DFT results

formula	space group	system	theory	remark	result	experiment
Ba₂CrTaO₆	Fm3̄m, cubic	-	r2SCAN+U and HSE06	-	electronic permittivity 4.71; ionic permittivity 17.4; refractive index 2.17; birefringence 0.000; reflectance below the gap 0.136; electronic polarisability 17.3 Å³ per formula unit	-
Bi4Ti3O12	Pc	interstitial O, in the growth that favours it most	r2SCAN with HSE06 band edges	further charges may be stable	formation energy with Fermi level at valence band top (charge 0) 1.92 eV; formation energy with Fermi level at valence band top (charge -1) 4.07 eV; formation energy with Fermi level at valence band top (charge -2) 5.65 eV	-
Al2C	P-3m1	-	r2SCAN	-	formation energy -0.09 eV/atom	-
Co₃P₄	Immm, orthorhombic	-	PBEsol+DMFT	-	largest lasting moment of a d shell in the paramagnet 0.157 μB; largest instantaneous moment of a d shell 1.378 μB; mass enhancement of the quasiparticles 1.285	-
Lu₅Ga₃	P6₃/mcm, hexagonal	-	r2SCAN	-	formation energy -0.55 eV/atom	-
Ba2Rh3PtSn4	P-4m2	-	r2SCAN	-	interband ε2 (0.5 eV) 70; interband ε2 (0.75 eV) 54; interband ε2 (1 eV) 31; interband ε2 (1.25 eV) 21; interband ε2 (1.5 eV) 14; interband ε2 (2 eV) 11	-
CaRuFeP₂	I4̄m2, tetragonal	-	r2SCAN	-	density of states within about 0.4 eV of the Fermi level 0.384 states/eV per atom	-
magnesium aluminium oxide	Cm, monoclinic	-	r2SCAN	-	formation energy -3.23 eV/atom	MgAl2O4 (Fd-3m): formation enthalpy -548.76 kcal/mol (298 K)
tetraboron carbide	Cm, monoclinic	-	B3LYP	-	Debye temperature 1571 K	B4C (R-3m): Debye temperature 1480 K (polycrystal, from elastic constants, ultrasonic pulse-echo overlap)
amorphous Ge31As25Sb13Te31	-	-	r2SCAN+rVV10	a learned potential made the glass	harmonic heat capacity (500 K) 0.254 J/(g K); harmonic heat capacity (600 K) 0.256 J/(g K)	-
La₃Pt₈Al	R3m, rhombohedral	-	r2SCAN	-	mean interband ε2 from 800 to 2500 nm 34	-
CaYCuS₃	Pnma, orthorhombic	-	r2SCAN	-	energy above hull 0.0 meV/atom; cohesive energy 5.06 eV/atom; density 3.87 g/cm³	-
La₈As₃SeS₄	R3̄m, rhombohedral	-	r2SCAN+rVV10	-	reflectance (450 nm) 26 %; reflectance (550 nm) 20 %; reflectance (633 nm) 10 %; reflectance (650 nm) 9 %	-
CuIn2Se2S2	C2	-	r2SCAN+rVV10	-	resistivity times mean free path along worst axis 32.4 ×10⁻¹⁶ Ω m²; spin polarisation of current -30 %	-
BaAl₄O₇	Pnma, orthorhombic	native Ba interstitial	r2SCAN with HSE06 band edges	further charges may be stable	transition level above valence band (+2/+1) 5.16 eV	-
FeTi₂S₄	Fd3̄m, cubic	under 4 GPa pressure	WC	-	largest spin moment on one atom 2.255 μB	-